r2SCAN+D3(BJ) run on NbSe2 in P63mc finished: cell parameter a = 3.461 angstrom, c lattice constant = 25.21 angstrom, calculated density = 6.372 g/cm^3, mean NN distance = 2.595 angstrom, shortest Nb nearest-neighbour distance = 2.591 angstrom, longest Nb bond length in the first coordination shell = 2.601 angstrom [lab value: NbSe2 (P63/mmc): density 6.28 g/cm³]
rev-vdW-DF2 run on wurtzite BeO in P63mc finished: cell parameter a = 2.705 angstrom, c lattice constant = 4.395 angstrom [lab value: a = 2.69, c = 4.39 Å (wurtzite, 293 K)]
revPBE+D3 run on CuCs2Cl4 in Pnma finished: cell parameter a = 9.944 angstrom, cell length b = 7.693 angstrom, c lattice constant = 12.450 angstrom [lab value: a = 9.753, b = 7.609, c = 12.394 Å (powder XRD, on the paper's own axes)]
DFT-PBEsol run on GaCrBr2F in P4/mmm, AFM stacking of FM (001) layers finished: cell parameter a = 5.247 angstrom, c lattice constant = 3.877 angstrom, calculated density = 4.675 g/cm^3, mean NN distance = 2.477 angstrom
DFT-PBEsol run on B2 RuTi finished: cell parameter a = 3.046 angstrom, calculated density = 8.755 g/cm^3, mean NN distance = 2.638 angstrom [lab value: a = 3.06 Å (CsCl type)]
DFT-r2SCAN run on Fe5Hf in F-43m finished: cell parameter a = 6.839 angstrom
DFT-r2SCAN run on Ag2HgSnS2Se2 in Fmm2 finished: cell parameter a = 8.226 angstrom, cell length b = 8.458 angstrom, c lattice constant = 12.14 angstrom, calculated density = 5.954 g/cm^3, mean NN distance = 2.511 angstrom
HSE06+D3 run on Ti3O7H2 in C2/m finished: cell parameter a = 15.713 angstrom, cell length b = 3.701 angstrom, c lattice constant = 9.350 angstrom, ∠(a, c) = 98.47 deg